DFT-HSE06 gives hexagonal Mo3TlS3 in P63/m a magnetic moment per atom of 0.00 μB/atom.
DFT-r2SCAN gives monoclinic Co9P in C2/m a density of 8.59 g/cm³, a cohesive energy of 4.64 eV atom⁻¹ and a DOS at E_F of 0.68 per eV per atom.
DFT-r2SCAN gives tetragonal AlZnPt2 in I4/mmm an E_form of -0.85 eV atom⁻¹.
DFT-PBE predicts that hexagonal AgPrGe in P63mc has an E_form of -0.61 eV atom⁻¹.
r2SCAN+rVV10 predicts that the (110) surface of CuAlTe2 in I-42d has a VBM depth below vacuum (semi-local functional) of 4.99 eV and a surface χ (semilocal DFT) of 3.31 eV.
DFT-PBE predicts that rhombohedral Na3BS3 in R-3c has a cell volume per atom of 21.7 Å3/atom. In the lab, Na3BS3 (C2/c) shows a volume of 20.90 Å³/atom (diffraction).
DFT-HSE06 predicts that perovskite TaLaON2 in Imma has a calculated direct gap E_g^dir of 1.49 eV, a bandgap calculated with spin–orbit coupling (SOC) of 1.33 eV, a density of 9.25 g/cm³ and a signed distance to the hull of all other phases (positive above) of 49 meV atom⁻¹. In the lab, TaLaON2 (alloy, Imma) shows a band gap of 2.0 eV (optical measurement). In the lab, TaLaON2 (perovskite) shows an optical gap of 2.0 eV (powder, from absorption onset wavelength, diffuse reflectance).
DFT-PBEsol gives ScAu2Al in Fm-3m a B_0 of 132 GPa.
DFT-r2SCAN gives Mo2Zr Laves phase a lowest ω_opt(Γ) (< 0 if imaginary) of 171.6 cm-1, an electron-phonon coupling constant λ of 0.293 and an electronic MFP λ_e (T = 300 K) of 9.797 nm.
r2SCAN+rVV10 predicts that TlPdBr3 in Pmma has a magnetic moment per atom of 0.00 μB/atom.
DFT-r2SCAN predicts that hexagonal Al3Pd2Th in P6/mmm has an E_form of -0.90 eV atom⁻¹.
DFT-PBEsol gives Zr3B4C in R-3m a direction-averaged CLTE (PBEsol, full QHA, T = 300 K) of 5.0 ppm/K and a degree of compensation of positive thermal expansion by NTE modes at T = 300 K, calculated with PBEsol of 0.0 %.